Simulation summary

- TiSi2-type RuAl2: HSE06 + spin-orbit coupling undoped thermopower at 300 K with ∇T along c 230 μV/K, undoped thermopower at 600 K with ∇T along c 58 μV/K, undoped thermopower at 900 K with ∇T along c -9 μV/K
- KTaO3/BaTi0.5Zr0.5O3 heterojunction on a (001) KTaO3 substrate: a dielectric-dependent hybrid + spin-orbit coupling valence band lineup (KTaO3 measured from BaTi0.5Zr0.5O3) -0.123 eV, calculated energy gap of KTaO3 3.775 eV, calculated energy gap of BaTi0.5Zr0.5O3 4.118 eV
- tetragonal CsN3: HSE06 hybrid DFT calculated smallest direct gap 5.49 eV, calculated fundamental gap including spin–orbit effects 5.49 eV
- TbCu2Si2 (space group I4/mmm, #139): r2SCAN meta-GGA average net Bader charge per Tb atom 1.59 e, average net Bader charge per Cu atom -0.31 e, average net Bader charge per Si atom -0.48 e
- GdDyCu2O2S2 (space group P4mm): HSE06 hybrid DFT (remark: 4f levels left out) calculated band-gap energy 2.72 eV
- Cs2ZnFe3F12 (space group C2/m): r²SCAN+U shifted to the HSE06 gap calculated energy difference ΔE (absorption onset minus band gap) 0.00 eV, E_onset (direct absorption, α = 10/μm) 5.57 eV, direct contribution to the absorption coefficient at 589 nm 0.00 per μm, theoretical maximum power conversion efficiency of a 0.5 μm thick solar cell from direct absorption 6.8 %
- MgHg3S4 (space group P-43m, #215): r²SCAN+rVV10 pressure coefficient of the highest-frequency mode 10.8 cm-1/GPa, Grüneisen parameter of the highest-frequency mode 1.96, minimum phonon Gruneisen parameter with a low-frequency cutoff of 50 cm-1 1.37, bulk modulus 62 GPa
- Y2Mg2Ge3 (space group C2/m, #12): r2SCAN meta-GGA interband contribution to ε2 at 3 eV 12, interband contribution to ε2 at 5 eV 9.1
- RhNiCu2Al4 (space group Imm2, #44): optPBE-vdW DOS within ~0.4 eV of EF 0.311 states/eV per atom
- Cs2SrMgBi2 (space group P-4m2, #115), neutral Cu in an interstitial position, 24-atom cell: DFT (PBEsol) calculated largest spacing between adjacent energy levels near the Fermi level 0.552 eV, calculated HOMO-LUMO energy gap ΔEHL 0.000 eV
- NaOsO4 (space group I41/a): r2SCAN meta-GGA modulus of the oxygen nuclear quadrupole coupling e²Qq/h 4.44 MHz, maximum oxygen nuclear quadrupole resonance (NQR) frequency 1.22 MHz
- CsKAuSb (space group P2_1/m, #11): r²SCAN+rVV10 shifted to the HSE06 gap n(589 nm) at 17° from the a axis 2.71, n(589 nm) at 38° from c 3.63, refractive index nb at 589 nm 3.77
- C8H12O4 (space group P-1, #2): r²SCAN+rVV10 volume 7.8 Å3/atom [expt.: volume 8.83 Å³/atom (296 K, diffraction)]
- Cu4CrSe4 (space group I-42m, #121): r2SCAN meta-GGA average phonon frequency of the Cu atoms 125 cm-1, average phonon frequency of the Cr atoms 206 cm-1, average phonon frequency of the Se atoms 151 cm-1
- rhombohedral Bi(0001) grown on orthorhombic CaTiO3(010): r²SCAN+rVV10 (remark: this method failed a lab check: work of separation) work of separation W_sep 0.39 J m-2
- ZnGaF5 (space group P-1, #2): r2SCAN meta-GGA bulk modulus 72 GPa